Calculated properties

Y-Pt-Ni-Ga compound Y3Pt2NiGa3 in #189 | DFT-r2SCAN | average volume per atom 19.0 A^3/atom
Ag2HgI4 (silver mercury iodide) in #111 | DFT-HSE06 | calculated energy band gap 2.03 eV; vs observed: Ag2HgI4 (I-4): band gap = 2.45 eV (nanostructure, diffuse reflectance)
C20H30N2O6P2 in #2 | r²SCAN+rVV10 | carbon 2p occupation number per atom 2.9 | C 2p-band center vs. VBM (occupied states) -4.51 eV | hydrogen 1s occupation number per atom 0.7 | H 1s-band center vs. VBM (occupied states) -4.86 eV | phosphorus 3p occupation number per atom 1.3 | P 3p-band center vs. VBM (occupied states) -5.50 eV
YIr4B4 in P42/n | DFT-r2SCAN | average Y Bader charge 1.89 e | average Ir Bader charge -0.63 e | average B Bader charge 0.16 e